First-principles data

formula	space group	case	lab value	theory	remark	result
Ta3Ru3Ga2	R3m	-	-	hybrid DFT (HSE06)	-	density of states within about 0.2 eV of the Fermi energy 0.407 states/eV per atom
gamma''-NbNi3	I4/mmm	+0.75% biaxial strain in the (001) plane	-	DFT-PBEsol	-	density of states within about 0.2 eV of the Fermi energy 0.424 states/eV per atom; average Fermi velocity 3.993 10⁵ m/s; E_strained − E_unstrained 1.228 meV/atom; mean in-plane stress σ∥ (positive = tensile) 2.438 GPa
PuNi5	P6/mmm	-	-	r2SCAN+SOC	doubtful: the run may have ended in a false, metastable or unconverged electronic or spin state	density of states within about 0.2 eV of the Fermi energy 1.074 states/eV per atom; largest on-site spin moment 4.387 μB
hexagonal MnCoGe	P63/mmc	+3% [11-20] uniaxial strain	MnCoGe (hexagonal Ni2In-type, P63/mmc): ordered moment 2.4 μB (for Mn, NMR)	DFT-PBEsol	-	density of states within about 0.2 eV of the Fermi energy 0.758 states/eV per atom; spin polarization near EF -6.53 %; largest on-site spin moment 2.484 μB; E_strained − E_unstrained 8.256 meV/atom; stress along the uniaxial loading direction (positive for tension) 7.369 GPa
CaAl2	R-3m	-	-	AM05	-	density of states within about 0.2 eV of the Fermi energy 0.499 states/eV per atom; average Fermi velocity 6.733 10⁵ m/s
TlAlPAs	I41md	cell parameters taken from ScAlPAs	-	DFT-PBEsol	-	density of states within about 0.2 eV of the Fermi energy 0.388 states/eV per atom
Y4Ir3Au	P4/mmm	-	-	TM	doubtful	density of states within about 0.2 eV of the Fermi energy 0.427 states/eV per atom
Ta2Co2Ag	P4/mbm	-	-	vdW-DF3-opt2	-	density of states within about 0.2 eV of the Fermi energy 0.817 states/eV per atom
ordered Tl2Se2.5Te0.5	I4/m	-	-	DFT (r2SCAN)	-	density of states within about 0.2 eV of the Fermi energy 0.513 states/eV per atom
Hf2RuAu	Fm-3m	-	-	DFT (LDA)	-	density of states within about 0.2 eV of the Fermi energy 0.762 states/eV per atom; average Fermi velocity 4.998 10⁵ m/s
DyNi2Ge2	I4/mmm	-	-	DFT (r2SCAN)	-	density of states within about 0.2 eV of the Fermi energy 1.582 states/eV per atom; spin polarization near EF -60.67 %; largest on-site spin moment 4.726 μB
Pd3NiSe8	C2/m	sheet, 2L	-	rVV10	-	density of states within about 0.2 eV of the Fermi energy 0.486 states/eV per atom
HfPdAgAl	F-43m	(110) surface, slab thickness = 9.1 Å	-	hybrid DFT (HSE06)	-	density of states within about 0.2 eV of the Fermi energy 0.393 states/eV per atom
cobalt digermanide	P42/mnm	-	-	hybrid DFT (HSE06)	-	density of states within about 0.2 eV of the Fermi energy 0.283 states/eV per atom
diiron carbide	I4/mcm	cell parameters taken from Fe2B	-	DFT (r2SCAN)	-	density of states within about 0.2 eV of the Fermi energy 0.548 states/eV per atom; spin polarization near EF -33.45 %; largest on-site spin moment 2.661 μB
Mo3PtB4	Pmmm	+1.5% strain along [100], no Poisson relaxation	-	optB88-vdW	-	density of states within about 0.2 eV of the Fermi energy 0.498 states/eV per atom
ZrTiSi	I4/mmm	-	-	r2SCAN+rVV10	-	density of states within about 0.2 eV of the Fermi energy 0.909 states/eV per atom
Co2Pd	P-62m	(10-10) surface, slab thickness = 3.9 Å	-	hybrid DFT (HSE06)	doubtful: the cells may be in different spin or electronic states, so their differences needn't come from the stated change	density of states within about 0.2 eV of the Fermi energy 0.289 states/eV per atom; spin polarization near EF -21.66 %; largest on-site spin moment 2.255 μB
CuGePS	R3m	on the lattice of CuGePSe	-	DFT (r2SCAN)	-	density of states within about 0.2 eV of the Fermi energy 0.056 states/eV per atom
L12 Fe3Ge	-	-	ordered moment 2.2 μB (for Fe, magnetization and Mossbauer spectroscopy)	DFT (r2SCAN)	-	density of states within about 0.2 eV of the Fermi energy 0.396 states/eV per atom; average Fermi velocity 5.269 10⁵ m/s; spin polarization near EF 8.80 %; largest on-site spin moment 2.728 μB
CrCo5	P4/mmm	-	-	mBEEF	-	density of states within about 0.2 eV of the Fermi energy 0.665 states/eV per atom; spin polarization near EF -24.51 %; largest on-site spin moment 1.814 μB
BaAg2Ge2	I4/mmm	-	-	OFR2	-	density of states within about 0.2 eV of the Fermi energy 0.367 states/eV per atom
HfZr4C4	I4/m	(101) surface, slab thickness = 11.8 Å	-	DFT-PBEsol	-	density of states within about 0.2 eV of the Fermi energy 0.382 states/eV per atom
Co3Ni4	I4/mmm	+1.6% [001] uniaxial strain	-	DFT-PBEsol	-	density of states within about 0.2 eV of the Fermi energy 1.092 states/eV per atom; spin polarization near EF -71.57 %; largest on-site spin moment 1.666 μB; E_strained − E_unstrained 1.559 meV/atom; stress along the uniaxial loading direction (positive for tension) 3.365 GPa